Simulation summary

When trigonal MnO<sub>6</sub>OsPb (P-31c) is calculated with HSE06, the calculated VBM–CBM gap is 0.42 eV.

We ran G₀W₀@r2SCAN, plus r2SCAN's shift by spin-orbit coupling on Cs2HgSe2 (Pbam) (on the r2SCAN+rVV10 structure) and found that its calculated VBM–CBM gap is 3.65 eV. In experiments on it, the band gap is 2.9 eV (powder, diffuse reflectance).

When CuGaSe<sub>2</sub> (103) with a LiCl (100) overlayer is calculated with r2SCAN+rVV10, the work of separation (WoS) is 0.196 J m-2, the shortest nearest-neighbour distance across the interface is 2.34 Å and the interface dipole Δ is -1.02 eV.

We ran r2SCAN on Sr2Pt4BiAs3 (P-4m2) and found that its As 4s orbital occupancy per atom is 1.7, its centre of gravity of the occupied As 4s states with respect to the Fermi energy is -11.59 eV, its As 4p orbital occupancy per atom is 3.7 and its centre of gravity of the occupied As 4p states with respect to the Fermi energy is -4.16 eV.

When Li8AuIn2 (R-3m) is calculated with r2SCAN, the ε<sub>1</sub> at 633 nm is -15 and the imaginary part of the relative permittivity at 633 nm is 6.9.

When rhombohedral AtO<sub>6</sub>RbSr<sub>2</sub> (R-3) is calculated with PET-MAD-S 1.6 (machine-learned potential), the minimum optical phonon frequency ω<sub>min</sub> at the Γ point (imaginary modes negative) is 84.57 1/cm.

We ran r2SCAN on tetragonal Ge<sub>3</sub>NiTi<sub>4</sub> (I4/mcm) and found that its Ge 4p orbital occupancy per atom is 3.2 and its centre of gravity of the occupied Ge 4p states with respect to the Fermi energy is -3.56 eV.

We ran r2SCAN+rVV10 on TlV3O6(SeO3)2 (P63) (at 600 K) and found that its κ-weighted median phonon group velocity for transport along the most conductive direction is 1.4 km/s and its median τ of heat-carrying phonons along the κ<sub>max</sub> direction is 0.83 ps.

We ran r2SCAN+U on tetragonal CrCuO<sub>6</sub>Sb (P4<sub>2</sub>nm) and found that its volume is 10.2 Å³/atom.

We ran r2SCAN+rVV10 on rhombohedral GeKSb (R3m) and found that its calculated VBM–CBM gap is 0.61 eV.

We ran r2SCAN on monoclinic Ag<sub>3</sub>ClF<sub>5</sub> (C2/m) and found that its saturation magnetisation μ_0M_s is 0.00 T and its spin polarization P at the Fermi energy is -75 %.

We ran r2SCAN+rVV10 on monoclinic C<sub>6</sub>H<sub>8</sub>AgBrN<sub>2</sub> (P2<sub>1</sub>/c) and found that its bulk modulus B is 16 GPa.

When Cr3B4 (Immm) is calculated with r2SCAN, the compliance coefficient S11 (0 K) is 2.05 1/TPa, the compliance coefficient S22 (0 K) is 4.01 1/TPa, the compliance coefficient S33 (0 K) is 1.90 1/TPa, the compliance coefficient S12 (0 K) is -0.79 1/TPa, the compliance coefficient S13 (0 K) is -0.17 1/TPa and the compliance coefficient S23 (0 K) is -0.55 1/TPa.

When InAl2As3 (Imm2) is calculated with HSE06, the heat of formation is -0.52 eV/atom.

We ran r2SCAN on a (100) film of GeZr<sub>2</sub> (t ≈ 10 Å, outermost Zr atoms replaced with Ti) and found that its DOS within ~0.2 eV of E<sub>F</sub> is 0.801 states/eV per atom, its spin polarisation near the Fermi level is 4.30 % and its largest atomic spin magnetic moment is 1.140 μB.

We ran r2SCAN on tetragonal Ga<sub>4</sub>La (I4/mmm) and found that its bulk modulus B is 73 GPa.

When orthorhombic Mg<sub>3</sub>Mn<sub>4</sub>O<sub>7</sub> (Immm) is calculated with r2SCAN with spin–orbit coupling, the magnetic anisotropy energy density is 0.25 MJ/m³ and the E<sub>MCA</sub> is 0.055 meV per magnetic atom.

We ran PBEsol on orthorhombic Cs<sub>2</sub>FI<sub>3</sub>V (Immm) (uniaxially strained by +1% along [010]) and found that its minimum optical phonon frequency ω<sub>min</sub> at the Γ point (imaginary modes negative) is 25.37 1/cm.

When Ba5Mg19Si12 (P-62m) is calculated with r2SCAN, the avg. Bader vol. (Ba) is 27.9 Å3, the avg. Bader vol. (Mg) is 7.5 Å3 and the avg. Bader vol. (Si) is 46.0 Å3.

When orthorhombic BaS<sub>3</sub> (Aea2) is calculated with r2SCAN, the minimum optical phonon frequency ω<sub>min</sub> at the Γ point (imaginary modes negative) is 44.36 1/cm, the one-third of the trace of the high-frequency dielectric tensor is 4.530 and the isotropically averaged refractive index n(λ → ∞) is 2.128.

We ran r2SCAN on UZnSr2S5 (Cmc2_1, #36) and found that its energy offset ΔE to the next same-spin valence band is 0.00 eV.

When Te on Sb's site in Ba2InSbSe5 (Cmc21) (in the growth that favours it most) is calculated with r2SCAN+rVV10 with HSE06 band edges (remark: further charges may be stable; By its imaginary polar vibration the perfect crystal would distort at 0 K, and these numbers are for the undistorted form), the defect formation energy of the +1 charge state for E<sub>F</sub> at the valence band edge is -0.34 eV, the defect formation energy of the 0 charge state for E<sub>F</sub> at the valence band edge is 0.62 eV and the defect formation energy of the -1 charge state for E<sub>F</sub> at the valence band edge is 1.41 eV.

When a phosphorus-for-carbon substitution (site 4 of 6) in triclinic C<sub>6</sub>Ge<sub>2</sub>Si<sub>5</sub>Sn<sub>3</sub> (P1) (substituted fraction x = 1/12) is calculated with PBEsol (remark: doubtful: the cells may differ in a second way, such as a distortion that only some of them made, so their differences needn't come from the stated change), the substitution energy E<sub>sub</sub> is 0.20 eV.

When cubic Co<sub>4</sub>RhZr (F-43m) is calculated with r2SCAN with spin–orbit coupling, the total spin magnetisation (μ₀M_spin) is 1.08 T.

When triclinic Bi<sub>3</sub>O<sub>32</sub>V<sub>16</sub> (P1) is calculated with r2SCAN+U (remark: the magnetic order is undecided), the site magnetic moment (max.) is 1.39 μB, the saturation magnetisation μ_0M_s is 0.46 T and the energy of the lowest non-ferromagnetic order relative to the ferromagnetic state is 1 meV per magnetic atom.

When monoclinic B<sub>3</sub>Li<sub>6</sub>O<sub>9</sub>Y (P2<sub>1</sub>/c) is calculated with r2SCAN, the modulus of elasticity in shear is 43.4 GPa, the tensile modulus is 111 GPa, the negative ratio of transverse to axial strain is 0.28, the calculated density is 2.73 g/cm3, the bulk modulus B is 83.7 GPa and the elastic anisotropy (universal index) is 0.36.

When hexagonal AlSe (P6<sub>3</sub>mc) is calculated with r2SCAN+D3(BJ), the calculated VBM–CBM gap is 1.49 eV.

We ran r2SCAN on orthorhombic GeMnO (Imm2) (temperature: 300 K) (remark: metallic, and in good metals electrons carry most of the heat; the lattice part leaves out scattering by electrons, so may be too high) and found that its lattice heat conductivity is 2.6 W m⁻¹ K⁻¹, its lattice thermal conductivity κ<sub>l</sub> in the absence of isotopic disorder is 2.6 W m⁻¹ K⁻¹, its lattice thermal conductivity κ<sub>L</sub> for 100 nm grains is 2.2 W m⁻¹ K⁻¹, its lattice thermal diffusivity is 0.98 mm²/s, its constant-volume volumetric heat capacity ρc_v is 2.62 MJ/(m³ K) and its specific-heat-weighted anharmonic phonon linewidth in percent of frequency is 5.8.

We ran r2SCAN+rVV10 on triclinic C<sub>8</sub>H<sub>18</sub>O<sub>12</sub>U (P-1) and found that its electron density-of-states effective mass is 29 m_0, its N<sub>c</sub> at 300 K is 4e+21 per cm³, its spacing of the two lowest CBs is 0.04 eV, its m<sub>h</sub>* is 24 m_0, its DOS effective mass m*<sub>DOS</sub> (holes) is 20 m_0 and its valence band effective density of states N<sub>v</sub> at 300 K is 2.2e+21 per cm³.

We ran HSE06 on monoclinic CFeK<sub>2</sub>O<sub>7</sub>P (P2<sub>1</sub>/m) and found that its calculated VBM–CBM gap is 3.51 eV.

When electrons in monoclinic MoO<sub>6</sub>Sr<sub>3</sub> (C2/m) is calculated with r2SCAN with spin–orbit coupling, the Seebeck coefficient at 300 K and a carrier concentration of 1e+18 cm⁻³ is -539 uV/K, the Seebeck coefficient at 300 K and a carrier concentration of 1e+19 cm⁻³ is -344 uV/K, the Seebeck coefficient at 300 K and a carrier concentration of 1e+20 cm⁻³ is -170 uV/K and the Seebeck coefficient at 300 K and a carrier concentration of 1e+21 cm⁻³ is -87 uV/K.

When tetragonal InScTiZr (P4/nmm) is calculated with r2SCAN (remark: metallic, and in good metals electrons carry most of the heat), the ratio of bulk to shear moduli (K/G) is 1.96, the longitudinal sound velocity v<sub>L</sub> is 4.89 km/s, the transverse speed of sound is 2.69 km/s, the mean sound velocity v<sub>m</sub> is 3.00 km/s, the Debye characteristic temperature is 323 K and the minimal lattice thermal conductivity (k<sub>min</sub>) is 0.75 W m⁻¹ K⁻¹.